First-principles data

formula	symmetry	case	observed	functional	remark	result
ordered Ga1.5Al0.5O3	P-1	-	Ga1.5Al0.5O3 (alloy, monoclinic beta, C2/m): band gap = 5.15 eV (film, XPS energy loss onset)	DFT-HSE06	-	calculated band gap 4.63 eV
VSi2O6	C2/c	-	-	r2SCAN+U	-	mean Bader charge (V) 2.29 e; mean Bader charge (Si) 3.35 e; mean Bader charge (O) -1.50 e
CaO (100)/CrSBr (001) heterojunction	-	-	-	r2SCAN+rVV10 with HSE06 band edges	-	valence offset (film less substrate) 0.759 eV; conduction offset (film less substrate) 4.34 eV
ZnInGaTeSe3	P1	T = 600 K	-	r2SCAN+rVV10	-	frequency below which heat is carried in 100 nm grains (50%) 39 cm-1; frequency below which heat is carried in 100 nm grains (90%) 71 cm-1
MnFe5Al6	Cmmm	-	-	DFT-PBEsol	-	current weighted mean free path at 300 K 5.1 nm; currents spin polarisation towards the majority 19 %
GeC2O4	C2/c	-	-	rev-vdW-DF2	doubtful: it includes the strain energy of another functional's geometry	formation energy -1.20 eV per atom
ScCoIrGa	F-43m	-	-	DFT-r2SCAN	-	electrons per atom (filled shells, Sc 3d) 2.0; band centre from the Fermi level (filled shells, Sc 3d) -2.49 eV; electrons per atom (filled shells, Co 3d) 7.9; band centre from the Fermi level (filled shells, Co 3d) -1.60 eV; electrons per atom (filled shells, Ir 5d) 8.1; band centre from the Fermi level (filled shells, Ir 5d) -2.77 eV
Sr2Bi2O7	Imma	-	-	DFT-HSE06	without LO-TO splitting	highest zone-center phonon 714 cm⁻¹
TaBO4	I41/amd	neutral B vacancy, B-rich	-	DFT-r2SCAN	-	formation energy 11.34 eV
Y4CAsS2	I4/mmm	-	-	DFT-r2SCAN	-	field gradient Vzz (C) -1.56 ×10²¹ V/m²; field gradient's asymmetry (C) 0.00; field gradient Vzz (As) 9.05 ×10²¹ V/m²; field gradient's asymmetry (As) 0.00; quadrupole coupling size (As) 68.1 MHz; highest NQR line (As) 34.0 MHz
Cu3TaNbO8	P1	-	-	r2SCAN+U	-	formation energy -2.03 eV per atom
LaCoCu2	R3m	-	-	DFT-PBEsol	-	elastic constant C13 49.27 GPa; elastic constant C33 143.3 GPa; elastic constant C44 12.33 GPa; Poisson's ratio (Hill average) 0.342
URhGa5	P4/mmm	-	-	DFT-HSE06	-	volume 17.6 Å³ per atom
YCuAg2	Cmcm	-	-	DFT-r2SCAN	-	field gradient Vzz (Y) 4.43 ×10²¹ V/m²; field gradient's asymmetry (Y) 0.34; field gradient Vzz (Cu) 5.64 ×10²¹ V/m²; field gradient's asymmetry (Cu) 0.23; quadrupole coupling size (Cu) 30.0 MHz; highest NQR line (Cu) 15.1 MHz
K2NpI6	R-3	-	-	r2SCAN+rVV10	-	nearest neighbours (Np–I) 3.00 Å; nearest neighbours (K–I) 3.50 Å
Zn3Al2S6	R3	-	-	DFT-r2SCAN	-	vibrational free energy (50 K) 45 meV/atom; vibrational free energy (100 K) 43 meV/atom; vibrational free energy (200 K) 29 meV/atom; vibrational free energy (298 K) 5 meV/atom; vibrational free energy (600 K) -106 meV/atom; vibrational free energy (1000 K) -312 meV/atom